DFT results

1. SrP2 (#14): r²SCAN minimum P–P interatomic distance 2.20 Å, first-neighbor distance r(Sr–P) 3.05 Å
2. Ba3PtAs (#14): r²SCAN+rVV10 Vzz at the As nucleus 2.25 ×10²¹ V/m², η of the EFG at As 0.45, As NQCC (absolute value) 16.9 MHz, highest nuclear quadrupole resonance frequency of arsenic 8.74 MHz
3. LaYAuSi3 (#69): r²SCAN density of states at the Fermi level with spin-orbit coupling 0.34 per eV per atom
4. CaYSe2 (P4/mmm): MS2 N(E) within ~0.4 eV of EF 0.306 states/eV per atom
5. Y2PdAu3Al4 (#115): r²SCAN density of states at the Fermi level with spin-orbit coupling 0.43 per eV per atom
6. cadmium ferrite (CdFe2O4): r²SCAN+U effective mass of electrons 18.00 mₑ
7. SrCeVO4 (#107): r²SCAN+U calculated electronic band gap 0.4 eV
8. Sr4AgIn (P21/m): r²SCAN Sr-4d N(EF) per eV per Sr atom 0.65, Ag-4d N(EF) per eV per Ag atom 0.020, In-5s N(EF) per eV per In atom 0.030
9. BeGeAs2 (I-42d): r²SCAN volume per atom 20 Å3/atom
10. FeHgO (#12), ferromagnetic configuration: vdW-DF-C09 (remark: doubtful: it includes the strain energy of another functional's geometry) heat of formation -0.5 eV atom⁻¹
11. (11-20)-oriented MgTiN2 surface (#166), 7.5 Å thick film: r²SCAN calculated electronic band gap 0.8 eV
12. Li5NAt2 (#71): r²SCAN shifted to the HSE06 gap + spin-orbit coupling calculated absorption edge offset above Eg 0.05 eV, photon energy hν at the 10 per micron onset of direct absorption 3.67 eV, linear absorption coefficient (direct transitions, 589 nm) 0.00 per μm, ideal solar cell efficiency η (thickness L = 0.5 μm, direct absorption) 8.5 %
13. Ti3Pt (Pm-3n): r²SCAN+rVV10 volume per atom 16 Å3/atom; vs observed: volume 15.91 Å³/atom (diffraction)
14. Tm4O4(BO3)Cl (#14), S substituting for Cl (SCl): r²SCAN with HSE06 band edges (remark: 4f levels left out) (1+/3+) defect level above the top of the valence band 0.99 eV, (1+/3+) defect level below the bottom of the conduction band 5.54 eV, (0/1+) defect level above the top of the valence band 1.69 eV, (0/1+) defect level below the bottom of the conduction band 4.85 eV, (1-/0) defect level above the top of the valence band 2.09 eV, (1-/0) defect level below the bottom of the conduction band 4.44 eV
15. La3Rh2Ge3 (#63): r²SCAN resistivity–mean free path product along the worst axis 57.4 ×10⁻¹⁶ Ω m²
16. inverse perovskite La3InO: linear response in r²SCAN electron-phonon coupling constant λ 0.32
17. Ba3Pd2P3 (#63): r²SCAN+rVV10 heat of formation -1.1 eV atom⁻¹
18. CaLi4P2 (#166): GGA-PBEsol absorption edge at α = 10 μm⁻¹ 2.255 eV, R at 589 nm 36.20 %, RI at 589 nm 4.020, k at 589 nm 0.068, RI at 193 nm 1.389, k at 193 nm 2.274
19. NiPS3 (R-3): r²SCAN+rVV10 heat of formation -0.4 eV atom⁻¹
20. CdSb2S4 (#12): r²SCAN + spin-orbit coupling SOC-induced valence-band spin splitting 0.00 meV, valence-band spin-splitting coefficient α 0.00 eV Å, conduction band spin-splitting energy 0.00 meV, spin-splitting parameter α of the conduction band 0.00 eV Å
21. brannerite-type ZnV2O6 (#12), O monovacancy (v_O), Wyckoff 4i, at 0.31 0 0.43 in direct coordinates: r²SCAN with HSE06 band edges (remark: further charges may be stable) zero-phonon transition energy for hole capture by the q = +1 defect 2.25 eV, lattice relaxation energy for hole capture by the +1 charge state 0.50 eV, average phonon energy for hole capture in charge state +1 91 meV, Huang–Rhys factor (lower bound) for hole capture in the +1 charge state 5.6, crossing-point barrier for nonradiative multiphonon hole capture by the center in charge state +1 1.52 eV, peak emission energy Eem for hole capture at charge +1 (if radiative) 1.75 eV
22. Li5ZnTl (R3m): r²SCAN elastic shear modulus 14 GPa, Young modulus 35 GPa
23. Fe5Ni3 (#155): GGA-PBEsol polycrystalline shear wave velocity 2.669 km s⁻¹, Debye temperature from elastic wave velocities 400.4 K
24. AgAu2Zn2 (#127): r²SCAN imaginary part of the dielectric constant due to interband transitions at 0.5 eV 64, imaginary part of the dielectric constant due to interband transitions at 0.75 eV 44, imaginary part of the dielectric constant due to interband transitions at 1 eV 26, imaginary part of the dielectric constant due to interband transitions at 1.25 eV 19, imaginary part of the dielectric constant due to interband transitions at 1.5 eV 24, imaginary part of the dielectric constant due to interband transitions at 2 eV 18